Computed values

At the r2SCAN meta-GGA level, CuIn₂AsS₂ [I-4m2] shows a heat capacity C_v at 50 K of 51.0 J/(mol K), a heat capacity C_v at 100 K of 93.6 J/(mol K), a heat capacity C_v at 200 K of 129.0 J/(mol K), a heat capacity C_v at 298 K of 139.8 J/(mol K), a heat capacity C_v at 600 K of 147.0 J/(mol K) and a heat capacity C_v at 1000 K of 148.8 J/(mol K).

According to r2SCAN meta-GGA, SrRh₂Sb [R-3m] has a ΔE_hull of 53 meV/atom, an E_coh of 4.41 eV per atom, a DOS at the Fermi level of 0.50 per eV per atom, a band value of the electronic specific heat coefficient of 4.72 mJ/(mol K²), a mass density of 7.45 g/cm³ and a ΔH_f (incl. SOC) of -0.599 eV per atom.

At the r2SCAN+rVV10, harmonic level, TiTe₄ [P4/mcc] shows a r2SCAN first phonon gap ω_top/ω_bottom (no gap = 1) of 1, a zero-point energy (r2SCAN) of 22.9 meV/atom and a DFT (r2SCAN) vibrational entropy at T = 298 K of 206.5 J/(mol K).

According to r2SCAN meta-GGA, LaFeIn [C2/m] has a ΔE_hull of 234 meV/atom, an E_coh of 3.87 eV per atom, a DOS at the Fermi level of 0.41 per eV per atom, a band value of the electronic specific heat coefficient of 2.88 mJ/(mol K²) and a mass density of 7.11 g/cm³.

At the r2SCAN+U level, Sr₂Mn(BO₃)₂ [C2/m] shows a S_vib(50 K) of 13 J/(mol K), a S_vib(100 K) of 56 J/(mol K), a S_vib(200 K) of 143 J/(mol K), a S_vib(298 K) of 212 J/(mol K), a S_vib(600 K) of 363 J/(mol K) and a S_vib(1000 K) of 492 J/(mol K).

According to r2SCAN meta-GGA, Sr₂Ca₃Mg₄ [P-3m1] has a ΔE_hull of 63 meV/atom, an E_coh of 1.88 eV per atom, a DOS at the Fermi level of 0.91 per eV per atom, a band value of the electronic specific heat coefficient of 19.26 mJ/(mol K²) and a mass density of 2.05 g/cm³.

At the PBEsol+DMFT level, Ti₂NbPd [Fm-3m] shows a Sommerfeld coefficient γ of 14.168 mJ/(mol K²).

According to r2SCAN+rVV10, In4As3P [P-43m] has a S_vib(50 K) of 46.4 J/(mol K), a S_vib(100 K) of 114.4 J/(mol K), a S_vib(200 K) of 220.8 J/(mol K), a S_vib(298 K) of 293.6 J/(mol K), a S_vib(600 K) of 428.0 J/(mol K) and a S_vib(1000 K) of 529.6 J/(mol K).

At the r2SCAN+rVV10 level, Ba₄AuZn [P4/mmm] shows a ΔE_hull of 2 meV/atom, an E_coh of 2.73 eV per atom, a DOS at the Fermi level of 0.93 per eV per atom, a band value of the electronic specific heat coefficient of 13.20 mJ/(mol K²), a mass density of 5.39 g/cm³ and a ΔH_f (incl. SOC) of -0.331 eV per atom.

At the r2SCAN meta-GGA level, HfTaCu2Si4 [P4mm] shows a ΔE_hull of 9 meV/atom, an E_coh of 5.52 eV per atom, a DOS at the Fermi level of 0.15 per eV per atom, a band value of the electronic specific heat coefficient of 2.88 mJ/(mol K²), a mass density of 8.61 g/cm³ and a ΔH_f (incl. SOC) of -0.421 eV per atom.

According to PBEsol+DMFT, RuGe [Pm-3m] has a Sommerfeld coefficient γ of 0.964 mJ/(mol K²).

According to r2SCAN meta-GGA, ThAuSi [P-6m2] has a ΔE_hull of 0.0 meV/atom, an E_coh of 5.53 eV per atom, a DOS at the Fermi level of 0.76 per eV per atom, a band value of the electronic specific heat coefficient of 5.40 mJ/(mol K²), a mass density of 11.36 g/cm³ and a ΔH_f (incl. SOC) of -0.893 eV per atom.

At the r2SCAN+rVV10 level, Ga2TeSe2 [I41md] shows a S_vib(50 K) of 33.0 J/(mol K), a S_vib(100 K) of 78.0 J/(mol K), a S_vib(200 K) of 146.5 J/(mol K), a S_vib(298 K) of 192.5 J/(mol K), a S_vib(600 K) of 277.0 J/(mol K) and a S_vib(1000 K) of 340.5 J/(mol K).

According to r2SCAN meta-GGA, PbLaO [P4/nmm] has a ΔE_hull of 0.0 meV/atom, an E_coh of 5.54 eV per atom, a DOS at the Fermi level of 0.21 per eV per atom, a band value of the electronic specific heat coefficient of 1.50 mJ/(mol K²), a mass density of 8.26 g/cm³ and a ΔH_f (incl. SOC) of -2.367 eV per atom.

At the PBEsol+DMFT level, Ti₃WCN₂ [Imm2] shows a Sommerfeld coefficient γ of 7.735 mJ/(mol K²).

At the r2SCAN meta-GGA level, Ca₂GaGe₃ [Fmmm] shows a ΔE_hull of 115 meV/atom, an E_coh of 3.58 eV per atom, a DOS at the Fermi level of 0.35 per eV per atom, a band value of the electronic specific heat coefficient of 4.92 mJ/(mol K²) and a mass density of 4.45 g/cm³.

At the r2SCAN+rVV10 level, Ba₂Ca₂P₂O [I4/mmm] shows a S_vib(50 K) of 25.9 J/(mol K), a S_vib(100 K) of 79.8 J/(mol K), a S_vib(200 K) of 168.7 J/(mol K), a S_vib(298 K) of 230.3 J/(mol K), a S_vib(600 K) of 347.2 J/(mol K) and a S_vib(1000 K) of 435.4 J/(mol K).

At the PBEsol+DMFT level, the CoFe₂Se₄(010) surface [C2/m] (3.5-Å-thick slab) shows a Sommerfeld coefficient γ of 56.049 mJ/(mol K²).

At the r2SCAN meta-GGA level, amorphous Mo₀.₄₇N₀.₃₃Ti₀.₂ (remark: a learned potential made the glass) shows a DOS at the Fermi level of 0.52 per eV per atom and a γ_bare of 1.4 ×10⁻⁴ k_B/K per atom.

At the PBEsol+DMFT level, hexagonal molybdenum phosphide (MoP) (+1.5% isotropic strain within the (11-20) plane) shows a Sommerfeld coefficient γ of 2.056 mJ/(mol K²). When MoP (P-6m2) is measured, the Sommerfeld coefficient is 2.38 mJ/(mol K²) (from the heat capacity, on a single crystal).

At the r2SCAN meta-GGA level, CrCo₃Ni [P-1] shows a ΔE_hull of 168 meV/atom, an E_coh of 4.31 eV per atom, a DOS at the Fermi level of 0.84 per eV per atom, a band value of the electronic specific heat coefficient of 9.90 mJ/(mol K²) and a mass density of 8.66 g/cm³.

At the PBEsol+DMFT level, the (10-10) surface of RuB (ruthenium monoboride) [P6₃/mmc] (4.9-Å-thick slab) shows a Sommerfeld coefficient γ of 2.900 mJ/(mol K²).

According to r2SCAN meta-GGA, orthorhombic lead chloride (PbCl2) (at 8 GPa) has a lowest Γ-point phonon frequency excluding acoustic modes (imaginary reported as negative) of 35.00 cm-1, a mean coefficient of linear thermal expansion at T = 300 K of 13.11 ×10⁻⁶ K⁻¹, a Gruneisen gamma at 300 K of 1.648, a constant-pressure heat capacity at 300 K of 72.72 J/(mol K) and an entropy at 298.15 K of 116.13 J/(mol K). In experiments on PbCl2 (Pnma) at ambient pressure, the linear thermal expansion coefficient is 31 10⁻⁶/K (293 to 393 K) and the heat capacity is 77.1 J/(mol K) (298 K). In experiments on PbCl2 (orthorhombic, Pnma) at ambient pressure, the standard entropy is 136 J/(mol K).

At the r2SCAN+rVV10 level, Ba₃As₂O [Pbam] shows a heat capacity C_v at 50 K of 71.4 J/(mol K), a heat capacity C_v at 100 K of 112.2 J/(mol K), a heat capacity C_v at 200 K of 136.8 J/(mol K), a heat capacity C_v at 298 K of 143.4 J/(mol K), a heat capacity C_v at 600 K of 148.2 J/(mol K) and a heat capacity C_v at 1000 K of 148.8 J/(mol K).

At the r2SCAN meta-GGA level, BaTaS₃ [Pnma] shows a ΔE_hull of 76 meV/atom, an E_coh of 5.46 eV per atom, a DOS at the Fermi level of 0.29 per eV per atom, a band value of the electronic specific heat coefficient of 3.45 mJ/(mol K²), a mass density of 6.01 g/cm³ and a ΔH_f (incl. SOC) of -1.692 eV per atom. Experimentally, BaTaS3 (hexagonal, BaVS3 type, P63/mmc) has a density of 5.8 g/cm³.

At the r2SCAN meta-GGA level, In₇RhGeO₈ [F-43m] shows a heat capacity C_v at 50 K of 83 J/(mol K), a heat capacity C_v at 100 K of 182 J/(mol K), a heat capacity C_v at 200 K of 301 J/(mol K), a heat capacity C_v at 298 K of 355 J/(mol K), a heat capacity C_v at 600 K of 403 J/(mol K) and a heat capacity C_v at 1000 K of 416 J/(mol K).

At the DFT (PBEsol) level, TaSiGe [P4/nmm] shows a lowest Γ-point phonon frequency excluding acoustic modes (imaginary reported as negative) of 122.1 cm-1, a mean coefficient of linear thermal expansion at T = 300 K of 7.481 ×10⁻⁶ K⁻¹, a Gruneisen gamma at 300 K of 1.606, a constant-pressure heat capacity at 300 K of 68.88 J/(mol K) and an entropy at 298.15 K of 84.75 J/(mol K).

At the r2SCAN meta-GGA level, half-Heusler LuNiBi [F-43m] shows a heat capacity C_v at 50 K of 30.6 J/(mol K), a heat capacity C_v at 100 K of 56.7 J/(mol K), a heat capacity C_v at 200 K of 69.6 J/(mol K), a heat capacity C_v at 298 K of 72.3 J/(mol K), a heat capacity C_v at 600 K of 74.1 J/(mol K) and a heat capacity C_v at 1000 K of 74.7 J/(mol K).

At the r2SCAN meta-GGA level, Cu3AsS4 [I-42m] shows a C_p(300 K) of 186.4 J/(mol K), a specific heat c at T = 300 K of 0.474 kJ/(kg K) and a molar electronic heat capacity C_e of 0.8 J/(mol K). As measured, Cu3AsS4 (phase not stated) has a heat capacity of 201 J/(mol K) (298 K).

According to r2SCAN+DMFT at 600 K with a fixed double counting, NdNi₄Al₆ [P-6m2] (remark: 4f levels left out) has a proportion of states on the magnetic ions at the poorer edge of the DMFT band gap, defined as 0 if the gap is absent or set by a broad band of 0.00 % and an electronic heat capacity coefficient by DMFT of 13.1 mJ/(mol K²).

At the r2SCAN meta-GGA level, Sc₂Co₃Pt [P6₃/mmc] shows a ΔE_hull of 18 meV/atom, an E_coh of 5.21 eV per atom, a DOS at the Fermi level of 0.49 per eV per atom, a band value of the electronic specific heat coefficient of 6.96 mJ/(mol K²), a mass density of 8.71 g/cm³ and a ΔH_f (incl. SOC) of -0.558 eV per atom.

At the PBEsol+DMFT level, TiZr₂Mo [Fm-3m] shows a Sommerfeld coefficient γ of 22.268 mJ/(mol K²).